r²SCAN+rVV10 shifted to the HSE06 gap run on CsAgAl2Cl8 (P-3) finished: direct absorption onset at α = 1 μm⁻¹ = 6.24 eV, theoretical offset of the absorption onset above the band gap = 0.86 eV, direct absorption onset at α = 10 μm⁻¹ = 7.14 eV, α at 589 nm (direct transitions only) = 0.00 per μm, η_max of an ideal 0.5 μm thick solar cell (direct transitions only) = 0.0 %
r²SCAN+rVV10 run on triclinic C14H12ClIN2O4 (P-1, #2) finished: shortest C–I distance = 2.06 angstrom
DFT (r2SCAN) run on rhombohedral CeIr3 (R-3m, #166) finished: net μ_spin (SOC) = 0.09 μB per formula unit
hybrid DFT (HSE06) run on beta-BiFeO3 (Pnma), (110) surface, ending in Bi over half a plane of O, O and O, from the bulk band edges finished: surface ionization potential (IP) = 6.0 eV
r²SCAN+rVV10 run on La4BiTe3 (I4/mmm) finished: principal component of the electric field gradient at the bismuth site = -1.54 ×10²¹ V/m², ηQ(Bi) = 0.00, Bi quadrupolar coupling constant CQ (absolute value) = 15.7 MHz, Bi NQR frequency ν_NQR (highest line) = 2.62 MHz
DFT (r2SCAN) run on Nb6VAl (Cmmm) finished: CIELAB lightness L* = 82, CIE a* = 1, CIE b* = 6, metric chroma C*ab = 6
DFT (r2SCAN) run on anti-B-sesquioxide-type Mg3N2 finished: theoretical Eg = 2.1 eV [experiment: Mg3N2 (Ia-3): band gap = 2.8 eV]
hybrid DFT (HSE06) run on tetragonal Ba2Mo2CO5 (P4/mmm, #123) finished: theoretical Eg = 0.0 eV
r²SCAN with HSE06 band edges run on cubic YPtSb (F-43m, #216), N dopant on a Sb site finished: zero-phonon line for electron capture in charge state 0 = 0.61 eV, Franck-Condon shift dFC for capture of an electron by a center of charge 0 = 0.07 eV, free-to-bound emission peak (radiative electron capture, initial q = 0) = 0.54 eV, spectral width of the emission at T = 300 K (e⁻ capture, initial q = 0) = 0.14 eV
DFT (r2SCAN) run on trigonal NiAuBi2(10-11) surface (P-3m1, #164), nonmagnetic calculation finished: workfunction = 4.4 eV
DFT (r2SCAN) run on hexagonal LaPd4In6 (P-6m2, #187) finished: formation energy = -0.6 eV atom⁻¹
vdW-DF-C09 run on LaRuAsO (P4/nmm) finished: N(E) within ~0.2 eV of EF = 0.286 states/eV per atom
DFT (r2SCAN) run on SrSiO3 (P-1), at 600 K finished: third-order anharmonic force in classically sampled thermal configurations as a percent of the harmonic force = 20, percentage contribution of four-phonon processes to the scattering of heat-carrying phonons = 12, off-diagonal contribution to lattice thermal conductivity in percent = 32
r²SCAN shifted to the HSE06 gap run on monoclinic Li2InSbS4 (P2/m, #10) finished: theoretical offset of the absorption onset above the band gap = 0.87 eV, direct absorption onset at α = 10 μm⁻¹ = 2.53 eV, α at 589 nm (direct transitions only) = 0.00 per μm, η_max of an ideal 0.5 μm thick solar cell (direct transitions only) = 10.1 %
DFT (r2SCAN) run on Ni14O15 (C2/m), (11-1) surface finished: workfunction = 5.0 eV
mBEEF run on P2Te5 (C2/m) finished: N(E) within ~0.2 eV of EF = 0.068 states/eV per atom